DFT results

HSE06 predicts that BaCo2S3 in Cmcm has a computed minimum direct band gap of 2.49 eV.
HSE06 gives CaMgS2 in R-3m a computed minimum direct band gap of 4.76 eV.
HSE06 predicts that rhombohedral PbZrO3 in R3c has a computed minimum direct band gap of 4.13 eV.
r2SCANh gives BaZn(CO3)2 in P2_12_12_1 a computed minimum direct band gap of 6.01 eV, a density of 4.13 g cm⁻³ and an energy relative to competing phases of 23 meV per atom.
HSE06 predicts that LiTlO in R-3m has a computed minimum direct band gap of 2.12 eV.
HSE06 gives LiMnTiO4 in Imma a computed minimum direct band gap of 2.69 eV.
r2SCAN+U gives Rb2MnCl6 in Fm-3m a computed minimum direct band gap of 1.19 eV.
HSE06 gives NaSbF6 in R-3 a computed minimum direct band gap of 7.83 eV, a density of 3.04 g cm⁻³ and an energy relative to competing phases of -211 meV per atom.
HSE06 gives BiCuO2 in P2_1/m a computed minimum direct band gap of 2.17 eV.
HSE06 gives RbBi2Br7 in P-1 a computed minimum direct band gap of 3.74 eV and a computed energy gap including spin-orbit interaction of 2.88 eV.
HSE06 predicts that RbAg3Te2 in C2/m has a computed minimum direct band gap of 1.01 eV.
HSE06 gives Lu3O4Cl in R-3m a computed minimum direct band gap of 5.14 eV.
HSE06 gives anti-Ruddlesden–Popper Ca4As2O a computed minimum direct band gap of 2.20 eV.
r2SCAN predicts that Li5AgO3 in P2_1/m has a computed minimum direct band gap of 2.97 eV.
HSE06 gives NaCu2SbS4 in I-42m a computed minimum direct band gap of 1.39 eV.
HSE06 predicts that BaPbBr4 in P321 has a computed minimum direct band gap of 3.65 eV.
HSE06 gives GaAlCl4 in Pnna a computed minimum direct band gap of 5.41 eV.
HSEsol predicts that Na2BeAs2 in P-42_1m has a computed minimum direct band gap of 1.36 eV and a density of 3.64 g cm⁻³.
r2SCAN gives CsTcH8 in C2/m a computed minimum direct band gap of 2.66 eV.
HSE06 predicts that Cs2CrSnCl6 in I4/mmm has a computed minimum direct band gap of 2.07 eV and a density of 3.49 g cm⁻³.
r2SCAN+rVV10 predicts that GaIr3Se5 in Pmn2_1 has a computed minimum direct band gap of 0.42 eV.
HSE06 gives Sr2GdTaO6 in I4/m a computed minimum direct band gap of 5.26 eV.
r2SCAN+rVV10 predicts that CsAu3S2 in P-3m1 has a computed minimum direct band gap of 2.18 eV.
r2SCAN+U+rVV10 predicts that spinel Co2TiO4 in Fd-3m has a computed minimum direct band gap of 2.51 eV.
r2SCAN+D4 predicts that PO2 in R3 has a computed minimum direct band gap of 5.04 eV.
HSE06 gives KTaS2 in P6_3/mmc a computed minimum direct band gap of 1.77 eV.
When InBr (Cmcm) is measured, the smallest direct gap is 2.33 eV (2 K, polarised reflection) and the band gap is 2.13 eV (an indirect exciton gap, at 2 K, by wavelength-modulated absorption, on a single crystal). HSE06 gives InBr in Fm-3m a computed minimum direct band gap of 1.77 eV and a computed energy gap including spin-orbit interaction of 1.74 eV.
HSE06 gives Ba2AuN in R-3m a computed minimum direct band gap of 1.15 eV.
r2SCAN predicts that KNaGa2H6 in P-31c has a computed minimum direct band gap of 3.79 eV.
HSE06+D3 predicts that Hg4CdO5 in C2 has a computed minimum direct band gap of 2.33 eV, a density of 10.50 g cm⁻³ and an energy relative to competing phases of 20 meV per atom.
r2SCAN predicts that Li2CuTiO4 in I-4m2 has a computed minimum direct band gap of 0.87 eV.
r2SCAN+U predicts that Ni2Fe3F10 in C2/m has a computed minimum direct band gap of 3.01 eV.